DFT results

Task: estimate the DFT-HSE06 result for K2LiAlH6 (space group Fm-3m).
Answer: computed direct gap E_g,dir 4.041 eV

Task: estimate the r2SCAN+U result for Ag₂F₆NiPd (space group P-1, No. 2).
Answer: net magnetization 0.20 μB/atom

Task: estimate the TPSS result for AlMg₃Pd₄ (space group Im-3m, No. 229).
Answer: computed electronic band gap 0.00 eV

Q: What does DFT-r2SCAN give for GdZnSbO (space group P4/nmm)?
A: The Sb 5s orbital occupancy per atom is 1.7, the Sb 5s-band center vs. VBM (occupied states) is -9.70 eV, the Sb 5p orbital occupancy per atom is 4.4, the Sb 5p-band center vs. VBM (occupied states) is -2.92 eV, the O 2p orbital occupancy per atom is 4.8 and the O 2p-band center vs. VBM (occupied states) is -4.91 eV.

Q: What does DFT-HSE06 give for TaTe₃ (space group P2₁/m, No. 11)?
A: The computed band gap in the presence of spin-orbit coupling is 0.00 eV.

Task: estimate the r2SCAN+rVV10 result for AuMnNbS₄ (space group P4/nmm, No. 129).
Answer: net magnetization 0.02 μB/atom

Task: estimate the DFT-r2SCAN result for barium gallate (BaGa₂O₄) (space group Ama2, No. 40).
Answer: most intense Raman peak 432 cm^-1, percent area of the most intense Raman band 21, absolute Raman efficiency of the dominant peak 46 ×10⁻⁹ per cm per sr, summed Raman efficiency ΣS_i (all peaks) 220 ×10⁻⁹ per cm per sr and average electronic contribution to the dielectric constant 3.22

Task: estimate the r2SCAN+U result for Cl₆HgPuTl₂ (space group R3, No. 146).
Answer: magnitude of m_s(Pu) with SOC 3.69 μB and spin contribution to the total magnetic moment with SOC 3.84 μB per formula unit

Task: estimate the r2SCAN+rVV10 shifted to the HSE06 gap result for Cl₆InNa₂Np (space group R3, No. 146).
Answer: refractive index at 589 nm (E ⊥ c) 1.77 and refractive index along the c axis at 589 nm 1.78

Q: What does HSE06+D3(BJ) give for zirconium(IV) selenide (ZrSe₂) (space group R-3m, No. 166)?
A: The computed electronic band gap is 0.57 eV.
When ZrSe2 (1T, P-3m1) is measured, the band gap is 1.1 eV.

Task: estimate the DFT-r2SCAN result for L21 Cu₂InTm.
Answer: volume per atom 17.3 Å³/atom
When it is measured, the volume is 17.25 Å³/atom (diffraction).

Task: estimate the DFT-r2SCAN result for Ca₁₁Fe₂N₁₀ (space group Cm, No. 8).
Answer: hole effective mass along the a axis 1.7 m_0 and b-axis hole effective mass 2.0 m_0